| Crystal | Space group | Case | Method | Remark | Volume [Å³/atom] | lab value |
|---|---|---|---|---|---|---|
| LaPdCuZn | R3m | -1% biaxial strain in the (0001) plane | DFT (PBEsol) | - | 19.2 | - |
| Bi4Ni3Rh3Sb2Y6 | Pmm2, #25 | - | r2SCAN meta-GGA | - | 23.0 | - |
| AlC2W2Zr3 | P3m1, #156 | - | r2SCAN meta-GGA | - | 16.0 | - |
| TiNb2Ga4 | I4/mmm | - | r2SCAN meta-GGA | - | 16.6 | - |
| Si5C3 | R3m | -2% uniaxial strain along [0001] | r²SCAN+D3(BJ)-ATM | - | 12.2 | - |
| CFO3Rb2Tl | P21/m, #11 | - | HSE06 hybrid DFT | - | 19.9 | - |
| RbRu2(P2O7)2 | P-1 | - | r2SCAN meta-GGA | - | 12.7 | - |
| WAlO4 | C2/m | - | PET-MAD-S 1.6 (machine-learned potential) | - | 10.1 | - |
| Mn5Se8 | F-43m, #216 | - | r2SCAN meta-GGA | - | 22.3 | - |
| CdS2SeZn2 | R3m, #160 | - | PBEsol+D3(BJ) | - | 21.2 | - |
| calcium monophosphide | P-6m2, #187 | - | OFR2 | - | 23.6 | - |
| C2SSc4Zn | P-6m2, #187 | - | r2SCAN meta-GGA | - | 16.3 | - |
| Hg6InNa | Cmmm, #65 | - | r2SCAN meta-GGA | - | 25.2 | - |
| Pt2In2Te5 | P-3m1 | - | r²SCAN+rVV10 | - | 28.1 | - |
| zinc cyanamide | R-3m, #166 | - | PET-OMat-S (machine-learned potential) | - | 11.0 | ZnCN2 (I-42d): volume 13.16 Å³/atom (293 K, diffraction) |
| C | P43212 | - | r2SCAN meta-GGA | - | 5.6 | C (Fd-3m): volume 5.67 Å³/atom (293 K, diffraction) |
| Ag2AuCdSc4 | R-3m, #166 | uniaxially strained by +3% along [0001] | DFT (PBEsol) | - | 19.9 | - |
| AgAuCa2O4 | C2/m, #12 | - | MACE-MPA-0 (machine-learned potential) | - | 14.3 | - |
| Al2AsGa2P2Sb | Pmm2, #25 | - | LAK | - | 23.8 | - |
| BiCa2F | P4/nmm, #129 | - | r²SCAN+D3(BJ)-ATM+SOC | - | 23.8 | - |
| DySbSc | P4/nmm, #129 | - | r²SCAN+rVV10 | - | 25.2 | - |
| Ba2MgPuS5 | Cmc21, #36 | - | r²SCAN+rVV10 | - | 26.3 | - |
| Ga3InTi5 | P63/mcm, #193 | - | r2SCAN meta-GGA | - | 16.6 | - |
| perovskite-type CMn4 | Pm-3m, #221 | uniaxially strained by +3.6% along [001] | r2SCAN meta-GGA | doubtful | 12.5 | - |